{"formula": "Bi2Pd3O8", "sg": "C2/m", "xc": "DFT (r2SCAN)", "distance between the nearest palladium and oxygen atoms [Å]": 1.99, "distance between the nearest bismuth and oxygen atoms [Å]": 2.26}
{"formula": "Ba2Mn3Sb2O2", "sg": "I4/mmm", "case": "(101) face, terminated by half a layer of MnO over Sb", "xc": "DFT (r2SCAN)", "surface energy [J/m²]": 0.82}
{"formula": "germanium (100)/magnesium heptaboride (010) junction", "xc": "r²SCAN+rVV10 with HSE06 band edges", "barrier height for holes going from Ge to MgB7 [eV]": 0.98, "barrier height for electrons going from MgB7 to Ge [eV]": -0.50}
{"formula": "Sc2ZnSnO6", "sg": "R3", "case": "uniaxial [0001] strain of +2%", "xc": "DFT (r2SCAN)", "min. optical phonon freq. at Γ (imag. as negative) [1/cm]": 100.5, "relative permittivity ε_r (electronic contribution, averaged over directions)": 4.290, "mean long-wavelength refractive index": 2.071, "Δn (n_e − n_o)": -0.032}
{"formula": "CaNi(SeO4)2", "sg": "R-3", "xc": "hybrid DFT (HSE06)", "maximum absolute site-projected moment within Ni spheres [μB]": 1.75}
{"formula": "witherite (BaCO3)", "sg": "Pnma", "xc": "revPBE", "unit-cell parameter a [Å]": 6.748, "lattice constant b [Å]": 5.400, "length of lattice vector c [Å]": 9.020, "observed": "a = 6.434, b = 5.315, c = 8.904 Å (diffraction, on the paper's own axes)"}
{"formula": "titanium nitride (001)/BaO-terminated cubic perovskite-type barium zirconate (001)", "xc": "r²SCAN+rVV10 with HSE06 band edges", "n-type SBH [eV]": 1.02}
{"formula": "Na4MnPu3Se8", "sg": "R-3m", "xc": "r²SCAN+rVV10", "EFG V_zz (Mn) [×10²¹ V/m²]": 0.29, "(V_xx − V_yy)/V_zz at the Mn site": 0.00, "Mn quadrupolar coupling magnitude [MHz]": 2.28, "highest Mn NQR frequency [MHz]": 0.685}